r2SCAN+rVV10 gives Ta3WTe2 (space group P4mm, tetragonal) an average volume per atom of 21.1 Å³ per atom.
r2SCAN gives LuLi (space group Pm-3m, cubic) an average volume per atom of 23.8 Å³ per atom.
r2SCAN gives scheelite-type KTcO4 (space group I41/a) an average volume per atom of 16.8 Å³ per atom. As measured, it has a volume of 16.99 Å³/atom (diffraction).
PET-OMat-S (machine-learned potential) gives TiTaN (space group P3m1, trigonal) an average volume per atom of 13.0 Å³ per atom.
r2SCAN+rVV10 predicts that Cs2NaScCl6 (space group R-3m) has an average volume per atom of 28.7 Å³ per atom.
r2SCAN predicts that ZnTaWO6 (space group Cmmm, orthorhombic) has an average volume per atom of 11.2 Å³ per atom.
r2SCAN gives Sr2BN2(N3) (space group P4/mmm) an average volume per atom of 16.0 Å³ per atom.
r2SCAN predicts that Rh2S3 (space group P21/m) has an average volume per atom of 17.7 Å³ per atom. In experiments on Rh2S3 (Pbcn), the volume is 15.54 Å³/atom (diffraction).
r2SCAN+U predicts that Mg3Fe3O8 (space group C2/m, monoclinic) has an average volume per atom of 10.4 Å³ per atom.
PBEsol gives AlSb (space group F-43m, cubic) (uniaxial strain ε = -3% along [110]) an average volume per atom of 28.7 Å³ per atom. Experimentally, unstrained AlSb (F-43m) has a volume of 28.86 Å³/atom (diffraction).
rev-vdW-DF2 gives LiCd2P2 (space group I4/mmm) an average volume per atom of 21.0 Å³ per atom.
PBE gives antiperovskite La3InN (space group Pm-3m) an average volume per atom of 27.2 Å³ per atom. Measurements on it find a volume of 26.96 Å³/atom (diffraction).